Computed values

YbRuS3 [Pnma] was studied in r²SCAN, where its atomic volume equals 18.0 Å^3/atom.
ScAgSi [F-43m] was studied in r²SCAN+rVV10, where its atomic volume equals 19.7 Å^3/atom.
Within HSE, Na2RuClBr5 [I4mm] is found to have an atomic volume of 34.4 Å^3/atom.
ZrAl7 [Fm-3m] was studied in HSE, where its atomic volume equals 17.0 Å^3/atom.
Within r²SCAN, Ti2MoRu [P4/mmm] is found to have an atomic volume of 15.0 Å^3/atom.
Experimentally, ZrO2 (P21/c) has a volume of 11.74 Å³/atom (diffraction). zirconium oxide [C2/m] was studied in PET-MAD-S 1.6+D3(BJ) (machine-learned potential), where its atomic volume equals 14.8 Å^3/atom.
Within MACE-MPA-0 (machine-learned potential), UFeAs2 [P4/nmm] is found to have an atomic volume of 17.7 Å^3/atom.
Experimentally, Ni2B (I4/mcm) has a volume of 8.82 Å³/atom (diffraction). Within r²SCAN+rVV10, Ni2B [I4/mcm] is found to have an atomic volume of 8.5 Å^3/atom.
Within GGA-PBEsol, Pd4AgAu2 [C2] (ordered, space group Imm2) is found to have an atomic volume of 15.5 Å^3/atom.
When YIn (Pm-3m) is measured, the volume is 27.65 Å³/atom (diffraction). YIn [Cmcm] was studied in GGA-PBEsol, where its atomic volume equals 26.6 Å^3/atom.
Within HSE, Li2HgSiS3Te [Cm] is found to have an atomic volume of 22.8 Å^3/atom.
Tb2ReC2 [Pnma] was studied in r²SCAN, where its atomic volume equals 16.7 Å^3/atom.